Computed values

[DFT-HSE06] In2CaTe4 (space group Cccm): calculated bandgap = 1.48 eV
[DFT-HSE06] Co2CeCsF8 (space group R-3): calculated bandgap = 3.99 eV
[DFT-HSE06] WVTaSi6 (space group Fmm2), (010) surface plane, 7.9 Å thick film: calculated bandgap = 0.00 eV
[DFT-PBEsol] ordered YSi1.5Ge1.5 (space group C2/m), periodic 2/2 multilayer: calculated bandgap = 0.00 eV
[DFT-r2SCAN] ZrGeSb (space group P4/nmm), uniaxially strained by +1% along [001]: calculated bandgap = 0.00 eV
[optPBE-vdW] ZnAu2Mn (space group Fm-3m), (110) surface plane, 4.4 Å thick film: calculated bandgap = 0.00 eV
[M06] NaHf2N3 (space group P-3m1), +0.5% biaxial strain in the (0001) plane: calculated bandgap = 3.81 eV
[DFT-HSE06] CrBe2RbF8 (space group R-3): calculated bandgap = 6.05 eV
[r2SCAN+rVV10] K2NaAsCl6 (space group R-3): calculated bandgap = 3.56 eV
[DFT-HSE06] CrNaCs2I6 (space group P-3m1): calculated bandgap = 1.95 eV
[GW (G0W0@r2SCAN)] Zn2MgAs2 (space group P-3m1): calculated bandgap = 0.89 eV
[DFT-HSE06] TlAsSe2 (space group P21/c), structure relaxed with r2SCAN+rVV10: calculated bandgap = 1.48 eV
[DFT-r2SCAN] Ga2RuMg (space group Cmcm): calculated bandgap = 0.00 eV
[DFT-r2SCAN] Co3Mn4 (space group R-3): calculated bandgap = 0.00 eV
[DFT-HSE06] Zn2AuTi (space group P4/mmm): calculated bandgap = 0.00 eV
[DFT-HSE06] VAg2BaSe3S (space group P1): calculated bandgap = 0.10 eV
[DFT-HSE06] PuK6O6 (space group R-3): calculated bandgap = 2.71 eV
[DFT-HSE06] NaLiCO3 (lithium sodium carbonate) (space group P-6): calculated bandgap = 6.54 eV
[DFT-HSE06] C10H12CuN4O6 (space group P-1): calculated bandgap = 3.64 eV
[PBEsol with ACBN0's U's] chalcopyrite cadmium germanium arsenide, structure relaxed with r2SCAN+rVV10: calculated bandgap = 0.24 eV [observed: band gap 0.54 eV (298 K)]
[HSE06+D3] ordered In0.5Ga0.5Se (space group P-6m2): calculated bandgap = 1.30 eV
[DFT-HSE06] C18H14F2N2Si (space group P-1): calculated bandgap = 2.94 eV
[HSE03] AgCuS (silver copper sulfide) (space group P63/mmc): calculated bandgap = 0.00 eV [observed: AgCuS (room-temperature orthorhombic (beta), Cmc21): band gap 1.25 eV (powder, 300 K, diffuse reflectance)]
[r2SCAN+rVV10] ZnBaOTe (space group Cmcm): calculated bandgap = 1.89 eV
[DFT-HSE06] ZrSiO4 (zirconium silicate) (space group I41/amd): calculated bandgap = 6.52 eV [observed: band gap 6.5 eV (body-centred tetragonal, approximate experimental value)]
[DFT-PBEsol] Cu2La2GeSi (space group P4mm), at the lattice parameters of La2Ru2GeSi: calculated bandgap = 0.00 eV
[r2SCANh] Zn12Ge5SiO24 (space group P1): calculated bandgap = 3.83 eV
[DFT-HSE06] Mg2BeTe3 (space group Cc): calculated bandgap = 3.08 eV
[DFT-HSE06] Ag2NaK3P2 (space group Pm): calculated bandgap = 1.63 eV
[DD-RSH-CAM with spin-orbit coupling] Sn2CaO5 (space group Pbam): calculated bandgap = 5.29 eV
[DFT-r2SCAN] Al2In3NP4 (space group Cm), (010) surface plane, 3.9 Å thick film: calculated bandgap = 2.46 eV
[AM05] CdB2O4 (cadmium metaborate) (space group Cccm), uniaxially strained by -0.8% along [100]: calculated bandgap = 3.12 eV